[DFT (r2SCAN)] PuRu3C (Pm-3m): Ru-site Vzz = -5.63 ×10²¹ V/m², ruthenium electric field gradient (EFG) asymmetry parameter = 0.02, magnitude of e²qQ/h at the Ru site = 62.6 MHz, highest nuclear quadrupole resonance frequency of ruthenium = 18.8 MHz, C-site Vzz = -0.02 ×10²¹ V/m²
[Stillinger-Weber (force field)] Cd3HgS2SeTe (Amm2): volume per atom = 28 Å³ per atom
[DFT (r2SCAN)] MgRhAuIn (P4mm): real part ε1 of the complex permittivity for 633 nm light = -9.9, imaginary part of the relative permittivity at 633 nm = 11
[DFT (r2SCAN)] MgNi2In2 (P21/m): Ni 3d electron count per atom (filled states) = 9.0, occupied Ni 3d band center relative to the Fermi level = -1.53 eV, In 5s electron count per atom (filled states) = 1.2, occupied In 5s band center relative to the Fermi level = -5.98 eV, In 5p electron count per atom (filled states) = 2.5, occupied In 5p band center relative to the Fermi level = -3.23 eV
[PBEsol + SOC] Pt2Al3 (P-3m1): maximum phonon energy = 50 meV
[DFT (r2SCAN)] Sr2MoO5 (C2/m): energy above hull (E_hull) = 93 meV/atom, atomisation energy per atom = 5.67 eV/atom, crystallographic density Dx = 4.24 g cm⁻³
[DFT (r2SCAN)] SrLa2RhO6 (P21/c): energy above hull (E_hull) = 68 meV/atom, atomisation energy per atom = 5.93 eV/atom, crystallographic density Dx = 6.46 g cm⁻³
[DFT (r2SCAN)] Cs2PtI4Cl2 (C2/m): ΔEf = -1.1 eV/atom
[r2SCAN+U] NaCuMnGeO4 (Pc): bulk modulus B0 = 94 GPa
[DFT (r2SCAN)] In3VO6 (R-3), (21-34) surface, ending in InO over InO and O: site-projected magnetic moment of the outermost V atoms = 0.93 μ_B
[r2SCAN+rVV10] Sb4SiTe7 (P-3m1), neutral tellurium vacancy (V_{Te}), 2c site (0, 0, 0.22), under Te-rich conditions: change in total magnetization = 0.0 μ_B
[r2SCAN with HSE06 band edges] LiAg2PS4 (I-42m), As on S's site: zero-phonon line for hole capture in charge state -1 = 1.50 eV, Franck–Condon shift for hole capture at charge -1 = 0.30 eV, mean phonon energy Eph for capture of a hole by the -1 charge state = 39 meV, photoluminescence peak energy for radiative recombination of a valence-band hole with the defect in charge state -1 = 1.20 eV, emission linewidth at 300 K for hole capture by the -1 charge state = 0.32 eV
[rVV10] TaS2 (R3m), 6 GPa: DOS near EF (about ±0.2 eV) = 0.777 states/eV per atom, avg. Fermi velocity vF = 2.749 10⁵ m/s, Hill-averaged shear modulus GH = 46.31 GPa, isotropic Young's modulus in the Voigt–Reuss–Hill (VRH) scheme = 119.1 GPa, c11 = 225.2 GPa, c12 = 81.24 GPa
[r2SCAN+U] Ba2MnTiO6 (R-3m), at 600 K: κph ∥ a = 2.9 W m⁻¹ K⁻¹, lattice thermal conductivity along the b axis = 2.9 W m⁻¹ K⁻¹, κph ∥ c = 3.4 W m⁻¹ K⁻¹
[r2SCAN with HSE06 band edges] Y3Ga5O12 (Ia-3d), nitrogen replacing oxygen (N_{O}) (remark: further charges may be stable): (3+/2+) triple donor level above the valence band = 1.09 eV, (3+/2+) triple donor level below the conduction band = 4.26 eV, (2+/0) transition level above the valence band = 1.71 eV, (2+/0) transition level below the conduction band = 3.64 eV, (0/−) acceptor level above the valence band = 2.55 eV, (0/−) acceptor level below the conduction band = 2.80 eV
[DFT (r2SCAN)] Sc4Ru2RhIn (R-3m): ε2^inter(0.5 eV) = 48, ε2^inter(0.75 eV) = 68, ε2^inter(1 eV) = 53, ε2^inter(1.25 eV) = 27, ε2^inter(1.5 eV) = 19, ε2^inter(2 eV) = 13
[DFT (r2SCAN)] Zr6Fe7 (R-3m): DOS near EF (about ±0.4 eV) = 0.758 states/eV per atom, spin polarization ratio near the Fermi energy = -13.67 %, maximum local spin moment = 2.319 μ_B
[r2SCAN+U+rVV10] C4H6MnO6 (P212121): average Mn Bader charge = 1.61 e, average H Bader charge = 0.36 e, average C Bader charge = 0.98 e, average O Bader charge = -1.28 e
[rev-vdW-DF2] cubic perovskite CsAuBr3: crystallographic density Dx = 6.02 g cm⁻³, formation energy ΔEcp relative to the most competing phases = 31 meV/atom, D(EF) = 0.20 per eV per atom
[DFT (r2SCAN)] Bi2Te (P-3m1): volume per atom = 36 Å³ per atom
[r2SCAN+rVV10] (N2H6)2(N2H5)2(P6O18) (P-1): theoretical direct band gap = 5.69 eV
[r2SCAN + SOC] NbSiSb (P4/nmm), electrons in the conduction band (remark: The undoped crystal's own electrons and holes change the coefficient by 10 μV/K or more up to 10²¹ per cm³ at 300 K, up to 10²¹ at 600 K and up to 10²¹ at 900 K, and the second set's often at heavier doping and lower temperature too. Those values hang on the overlap, and on giving electrons and holes the same relaxation time. HSE06 gives these bands no gap): peak τ-scaled power factor σS²/τ at 300 K = 0.70 ×10¹⁰ W/(m K² s), peak τ-scaled power factor σS²/τ at 600 K = 1.3 ×10¹⁰ W/(m K² s), peak τ-scaled power factor σS²/τ at 900 K = 1.7 ×10¹⁰ W/(m K² s)
[DFT (r2SCAN)] HgTl (Pm-3m): volume per atom = 28 Å³ per atom [measured: volume = 25.64 Å³/atom (diffraction)]
[hybrid DFT (HSE06)] 4H-SiC, defect pair of a silicon vacancy and phosphorus replacing carbon (V_{Si}–P_{C}) (remark: P_C–v_Si can rearrange into a lower defect; v_Si can rearrange into a lower defect): Eb ((P_{C}–V_{Si})^2- from P_{C}^+ + V_{Si}^3-, > 0 is attractive) = 3.60 eV
[r2SCAN+rVV10] Cu2CdGeTe2Se2 (C2), T/K = 300: phonon frequency at which cumulative κ_lat reaches 50% of the total = 27 cm^-1, phonon frequency at which cumulative κ_lat reaches 90% of the total = 73 cm^-1
[DFT (r2SCAN)] UPb (I41/amd): unscreened free-carrier plasma energy ħω_p = 2.87 eV, solar absorptance αs (opaque) = 44 %, daylight transmittance of a 10 nm film = 18 %, average interband dielectric loss factor ε″ over the 800–2500 nm band = 31
[DFT-LDA] Ga3TeSeS (Cm), sheet, 1 layer: cleaving energy = 0.1 J m⁻²
[r2SCAN+rVV10] P63/mmc V2AlC (10-10) on a P42/mnm GeO2 (100) substrate: d_min (film–substrate) = 1.76 Å, interface dipole potential step ΔV = -1.40 eV
[DFT (r2SCAN)] GdGa23B8N32 (P1) (remark: the magnetic order is undecided): largest local moment = 6.79 μ_B, saturation magnetic polarisation Js = 0.12 T, E(lowest non-FM order) − E(FM) = 0.0 meV per magnetic atom
[r2SCAN+U] CuFeF5 (P-1): bulk modulus B0 = 43 GPa
[r2SCAN, averaged at 300 K, over all directions] MgZn4O5 (P21): avg. mh* = 2.51 m_e
[PET-OMAD-S (machine-learned potential)] Sn5Si7 (Cm), at 1.5 GPa: volume per atom = 26 Å³ per atom